DFT (PBEsol) run on HfTiGe₂ (010) in Amm2, #38, 7.6 Å thin film finished: WF = 3.9 eV
r2SCANh run on BC₂N in R3m, #160 finished: atomic volume = 6 Å³ per atom
PET-OMAD-S (machine-learned potential) run on YGaN₂ in P4̄m2, #115 finished: K_0 = 136 GPa
r2SCAN meta-GGA run on SrMgIn₃ in I4̄m2, #119 finished: photon-energy span of the hyperbolic band = 0.30 eV, chroma C* = 1, L* = 81, CIELAB red–green component = 1, colour coordinate b* = 1, minimum plasma frequency over polarization directions = 3.10 eV
HSE06 hybrid DFT run on Rb₂HgZnF₆ in Fm3̄m, #225 finished: calculated E_gap = 3.8 eV
DFT (PBEsol) run on beta1-Cu₃Al, +1.6% isotropic strain within the (001) plane finished: lowest optical-branch frequency at the BZ center (negative for an imaginary mode) = 158.7 cm-1
r2SCAN meta-GGA run on K₄BaI₅ in P4/nmm, #129 finished: max. atomic moment = 0.26 μ_B, magnetization = 0.03 T, energy gain of the FM state over the most stable alternative spin configuration = 0.0 meV per magnetic atom
r2SCAN meta-GGA run on scheelite lutetium phosphate finished: magnetic moment per atom = 0.0 μ_B/atom
r2SCAN+rVV10 run on KAcSiSe4 in P21 finished: E_form = -1.5 eV per atom
HSE06 hybrid DFT run on Mg(OH)Cl in R3m finished: calculated smallest direct gap = 5.80 eV
PBEsol, at 300 K with vibrations run on CsAgCl₂ in P4/nmm, #129 finished: atomic volume at 300 K with phonon contributions (PBEsol) = 31.28 Å³ per atom; vs experiment: CsAgCl2 (Cmcm): volume = 29.84 Å³/atom (diffraction)
PBE+D3(BJ) run on HgBr2 in R-3m (remark: without LO-TO splitting) finished: top zone-centre optical mode = 136 cm-1
r2SCAN+rVV10 run on Au₂SiS₄ in C2/m, #12 finished: ρ = 5.60 g/cm3, cohesive energy per atom = 3.85 eV per atom
r2SCAN meta-GGA run on NiPdGe in P4/nmm, #129 finished: ρ = 9.75 g/cm3, ΔE vs. competing phases = -45 meV per atom, cohesive energy per atom = 4.65 eV per atom, N(E_F) = 0.15 per eV per atom; vs experiment: density = 9.74 g/cm³ (PbFCl type, X-ray density, X-ray diffraction)
r2SCAN+U run on Ac₄NiMn₂PdO₁₂ in R3̄, #148 finished: magnetic moment per atom = 0.5 μ_B/atom
r2SCAN meta-GGA run on MoFeAl₄ in F222, #22 finished: max. atomic moment = 2.33 μ_B, magnetization = 0.27 T, abs(P(E_F)) = 90 %, energy gain of the FM state over the most stable alternative spin configuration = 123 meV per magnetic atom
DFT (PBEsol) run on wurtzite cadmium selenide in P6₃mc, #186 (remark: doubtful) finished: linear thermal expansivity along c at 300 K = 2.518 ×10⁻⁶ K⁻¹; vs experiment: linear thermal expansion coefficient = 2.45 10⁻⁶/K (wurtzite, along c, 300 K)
r2SCAN+U+rVV10 run on WHBr₂ in Cmcm, #63 finished: max. atomic moment = 1.04 μ_B, magnetization = 0.00 T, energy gain of the FM state over the most stable alternative spin configuration = -514.8 meV per magnetic atom
r2SCAN meta-GGA run on SnGeTe₂ in R3m, #160 finished: electronic part of the relative permittivity (ε_el) = 40.04
HSE06@PBE run on LiGaO2 in I41/amd finished: calculated E_gap = 5.1 eV; vs experiment: LiGaO2 (Pna21): band gap = 5.2 eV
DFT (PBEsol) run on body-centered cubic molybdenum, +4.5% shear, axes [110] and [001] finished: electron-phonon coupling constant λ = 0.434, electron mean free path at 300 K = 12.54 nm; vs experiment: unstrained Mo (bcc, Im-3m): electron–phonon coupling constant = 0.41 (by McMillan's formula, from McMillan equation with mu* = 0.13)
r2SCAN meta-GGA run on distorted-rutile niobium dioxide in I4₁/a, #88 finished: ρ = 5.88 g/cm3, ΔE vs. competing phases = -20 meV per atom, cohesive energy per atom = 6.83 eV per atom; vs experiment: density = 5.9 g/cm³ (X-ray), cohesive energy = 6.9272 eV per atom (tetragonal, 0 K)
Boltzmann equation in PET-OMat, on a structure that the potential relaxed and DFT didn't, with La's mass set to 209 run on LaRhO3 in Pnma, temperature: 300, mass of: La, mass: 209.0 finished: relative coherence contribution to the lattice thermal conductivity at 300 K (BTE, machine-learned potential, mass of one element modified) = 8 %, MLP-BTE ratio of four-phonon to total scattering for heat-conducting modes at T = 300 K, with the mass of one atomic species altered = 9 %, Λ_50 at 300 K (phonon BTE, MLIP, mass of one element changed) = 18.7 nm
DFT (PBEsol) run on AlB2-type vanadium diboride, +0.75% uniaxial deformation along [112̄0] finished: density of electronic states g(E) within roughly 0.2 eV on either side of the Fermi level = 0.392 states/eV per atom, Fermi velocity averaged over the Fermi surface = 5.026 10⁵ m/s, Drude plasma energy ħω_p averaged over directions = 6.178 eV, mean ρ_0 × λ over crystal directions = 7.024 10⁻¹⁶ Ω m², energy difference ΔE with respect to the unstrained lattice = 0.872 meV per atom, uniaxial stress (+ tensile, − compressive) = 4.840 GPa
vdW-DF-C09 run on MgZn₂O₃ in I4̄m2, #119, +1.2% isotropic strain within the (001) plane finished: calculated minimum vertical band gap = 1.500 eV; vs experiment: MgZn2O3 (alloy, P63mc): band gap = 3.99 eV (film, optical transmission)
r2SCAN+rVV10 run on SrCoS2 in Cmcm finished: ρ = 4.09 g/cm3, ΔE vs. competing phases = 64 meV per atom, cohesive energy per atom = 4.70 eV per atom
SevenNet-l3i5 (machine-learned potential) run on alpha-titanium, -0.8% isotropic strain within the (0001) plane finished: lowest optical-branch frequency at the BZ center (negative for an imaginary mode) = 87.61 cm-1
r2SCAN meta-GGA run on MgZnSi in P4/nmm, #129 finished: ρ = 3.77 g/cm3, ΔE vs. competing phases = 102 meV per atom, N(E_F) = 0.24 per eV per atom
DFT (PBE) run on Pt in Fm-3m, at 2.5 GPa finished: density of electronic states g(E) within roughly 0.2 eV on either side of the Fermi level = 1.756 states/eV per atom, Fermi velocity averaged over the Fermi surface = 4.354 10⁵ m/s
PBEsol+U+V run on PtAuF₆ in C2/c, #15, element: Au finished: mean linear-response U = 5.27 eV, linear-response inter-site V averaged over the ligands = 0.88 eV, fraction of d character at the top of the valence band in PBEsol+U+V = 27 %
rev-vdW-DF2 run on WHfSe2Te2 in P-6m2, Bi substituting for Te, 1 in 8 (remark: doubtful: it includes the strain energy of another functional's geometry) finished: substitutional energy = 1.2 eV
r2SCAN+rVV10 run on CsCuO₂ in Cmcm, #63 finished: ρ = 4.44 g/cm3, ΔE vs. competing phases = -55 meV per atom, cohesive energy per atom = 3.82 eV per atom